First-principles data

Task: estimate the DFT-r2SCAN result for the (010) surface of CaGa2O4 (Pnma).
Answer: surface energy 1.19 J/m²

Task: estimate the DFT-r2SCAN result for phosphorus pentoxide (P$_2$O$_5$) (Fdd2) (at 600 K).
Answer: median group velocity v$_g$ of the heat carriers 2.7 km s⁻¹

Q: What does DFT-r2SCAN give for the sodium uranium oxide NaU$_3$O$_8$ (P-62m)?
A: The heat of formation is -3.35 eV per atom.

Task: estimate the DFT-r2SCAN result for Ta4ZnB (P4/mcc).
Answer: ⟨ε$_2$^inter⟩ (800–2500 nm) 36

Q: What does r2SCAN+rVV10 give for AlGeSe (R-3m)?
A: The heat of formation is -0.57 eV per atom.

Q: What does DFT-r2SCAN give for the magnesium cobalt boride MgCo$_3$B$_2$ (P6/mmm)?
A: The real part of the dielectric function at 633 nm is -3.0 and the ε$_2$ at 633 nm is 14.

Task: estimate the r2SCAN+rVV10 shifted to the HSE06 gap result for Rb$_2$GeSe$_3$ (C2/m).
Answer: refractive index for 589 nm light polarised parallel to the b-axis 2.11, n (λ = 589 nm, E at 19° to a) 2.23 and refractive index at 15° from [001] at a wavelength of 589 nm 2.24

Task: estimate the DFT-r2SCAN result for the palladium telluride Pd$_{12}$Te (P-1).
Answer: DOS at E$_F$ 1.09 per eV per atom

Task: estimate the PBEsol+DMFT result for Fe$_5$Ir intermetallic (Cmmm).
Answer: largest persistent d-electron local moment in the paramagnet 2.072 μB and maximum equal-time d-shell moment 2.494 μB

Q: What does DFT-HSE06 give for ordered Mg$_{0.6}$Hg$_{0.4}$O (Immm)?
A: The computed minimum direct energy gap is 1.113 eV.

Task: estimate the DFT-r2SCAN result for K$_2$SI$_3$Br$_3$ (Fmm2).
Answer: D$_{calc}$ 3.826 g/cm3, mean nearest-neighbor separation 2.867 Å, a-axis length 10.57 Å, length of lattice vector b 10.99 Å, lattice constant c 10.92 Å and average distance from the I site to its first coordination shell 2.712 Å

Q: What does DFT-r2SCAN give for the barium palladium vanadium oxide BaPdV$_2$O$_8$ (P-3)?
A: The m$_e$* (∥ ab) is 5.9 m_0 and the effective electron mass in the c direction is 34 m_0.

Q: What does r2SCAN+rVV10 give for the cesium cadmium arsenide CsCd$_4$As$_3$ (P4/mmm)?
A: The minimum swap energy ΔE$_{swap}$ over pairs of unlike atoms is 2.00 eV.

Q: What does DFT-HSE06 give for HgNiF6 (R-3)?
A: The computed band gap is 3.35 eV.

Task: estimate the DFT-r2SCAN result for type-II clathrate Ge (Fd-3m).
Answer: rms vibrational amplitude of germanium along a single axis at T = 298 K 0.083 Å

Q: What does HSE06+D3(BJ) give for C$_5$H$_{10}$N$_{10}$O$_2$ (P-1)?
A: The volume per atom is 10.6 Å^3/atom.
When it is measured, the volume is 10.41 Å³/atom (100 K, diffraction).

Q: What does DFT-r2SCAN give for the sodium thallium indium bromide Na$_2$TlInBr$_4$ (P-1) (remark: doubtful: it includes the strain energy of another functional's geometry)?
A: The E$_{rel}$ (reference: P2/m ordering, 46% unlike pairs) is 22.37 meV atom⁻¹.

Q: What does DFT-r2SCAN give for the lithium barium silver hydride LiBa$_2$AgH$_6$ (Fm-3m)?
A: The electron effective mass is 0.53 m_0.

Task: estimate the DFT-r2SCAN result for 3R-copper aluminum oxide (+2% uniaxial strain along [0001], other dimensions held).
Answer: strain energy per atom 6.847 meV atom⁻¹ and uniaxial stress (tension positive) 11.25 GPa

Q: What does DFT-r2SCAN give for langasite-type Ba$_3$Ga$_2$Ge$_4$O$_{14}$?
A: The effective e$_{33}$ along the optimum direction is 0.38 C/m2, the maximum d$_{33}$ over all directions is 4.1 pC/N, the maximum shear piezoelectric coefficient d is 8.4 pC/N, the magnitude of d$_h$ is 0.0 pC/N, the longitudinal g$_{max}$ is 43.4 mV m/N and the largest electromechanical coupling k_t² is 0.9 %.

Q: What does DFT-r2SCAN give for delta-yttrium sulfide (at 300 K)?
A: The cubic anharmonicity of the forces at classical thermal amplitudes as a percentage of the harmonic term is 17, the 100 × τ$_{4ph}$⁻¹/τ$_{total}$⁻¹ for heat-carrying modes is 4 and the coherences' conductivity κ$_C$ as a percentage of total lattice thermal conductivity is 10.

Q: What does DFT-r2SCAN give for Cu$_3$SiSe$_4$ (I-42m)?
A: The free-carrier plasma frequency is 2.72 eV, the rms band velocity at the Fermi level is 2.87 ×10⁵ m/s, the ρ$_{0λ}$ product is 21.2 ×10⁻¹⁶ Ω m², the smallest intraband plasma frequency is 2.65 eV, the ω$_p$,max is 2.76 eV and the resistivity scaling figure of merit ρλ for the best axis is 19.8 ×10⁻¹⁶ Ω m².

Task: estimate the r2SCAN with spin–orbit coupling result for p-type carriers in ordered GaSb$_{0.5}$P$_{0.5}$ (I-42d) (remark: The undoped crystal's own electrons and holes change the coefficient by 10 μV/K or more up to 10¹⁸ per cm³ at 900 K, and the second set's often at heavier doping and lower temperature too. Those values hang on the gap, and on giving electrons and holes the same relaxation time. r2SCAN usually makes a gap too narrow. HSE06 gives these bands a gap of 1.53 eV).
Answer: absolute Seebeck coefficient S(T = 600 K) at doping level N = 1e+18 cm⁻³ 536 uV/K, absolute Seebeck coefficient S(T = 600 K) at doping level N = 1e+19 cm⁻³ 344 uV/K, absolute Seebeck coefficient S(T = 600 K) at doping level N = 1e+20 cm⁻³ 177 uV/K and absolute Seebeck coefficient S(T = 600 K) at doping level N = 1e+21 cm⁻³ 73 uV/K

Q: What does HSEsol give for MgPdNiIn (F-43m)?
A: The volume per atom is 15.1 Å^3/atom.